Calculated properties

Crystal, Symmetry, System, Method, Result, lab value
CaNiRhGe2 (calcium nickel rhodium germanide), "I-4m2, No. 119", -, r²SCAN, unscreened plasma energy of free electrons 4.34 eV; least unscreened plasma energy over polarisations 4.19 eV; lowest plasmon 15.65 eV; plasmonic quality −ε1/ε2 at 633 nm 0.18; sunlight absorbed by an opaque piece 44 %; daylight through a 10 nm film 38 %, -
V4Mo, R-3m, -, r²SCAN, density of states within about 0.2 eV of the Fermi level 1.378 states/eV per atom, -
AcScTeO6, "P312, No. 149", -1% uniaxial strain along [0001], r²SCANh, theoretical band gap 4.63 eV, -
CaIrO3-type magnesium metasilicate, -, at 600 K, r²SCAN, median free path (heat carriers) 3.4 nm; median speed (heat carriers) 5.0 km/s; median lifetime (heat carriers) 0.67 ps, -
magnesium orthostannate, "P-3m1, No. 164", -, r²SCAN, volume 12.0 Å³/atom, -
Ca7In3O2 (calcium indium oxide), "Cmmm, No. 65", -, r²SCAN, states at the Fermi level per eV per atom of its element (Ca 3d) 0.26; states at the Fermi level per eV per atom of its element (In 5s) 0.009; states at the Fermi level per eV per atom of its element (In 5p) 0.50; states at the Fermi level per eV per atom of its element (O 2p) 0.005, -
MgTl2Te4 (magnesium thallium telluride), "R-3m, No. 166", -, LDA, density of states within about 0.2 eV of the Fermi level 0.197 states/eV per atom, -
La-Ni-Ir compound LaNiIr, "Imma, No. 74", "(011) face, no spin", r²SCAN, surface energy 1.42 J/m2, -
La2Ni2GaAs (lanthanum nickel gallium arsenide), "P-6m2, No. 187", -, SevenNet-l3i5 (machine-learned potential), elastic constant C44 29.49 GPa; Poisson's ratio (Hill average) 0.381; longitudinal speed of sound in a polycrystal 3.991 km/s; transverse speed of sound in a polycrystal 1.749 km/s; elastic Debye temperature 212.6 K, -
Zr4GeN2, Cmcm, -, r²SCAN, "electrons per atom (filled shells, N 2p) 4.1; band centre from the Fermi level (filled shells, N 2p) -5.03 eV", -
barite-type barium chromate(VI), -, on the r2SCAN structure, r²SCAN0, theoretical least direct gap 5.41 eV, "band gap 2.63 eV (powder, UV-visible diffuse reflectance)"
La-Pd-Ag-Sn compound La2PdAg3Sn4, "P-4m2, No. 115", -, r²SCAN, states at the Fermi level 0.43 per eV per atom, -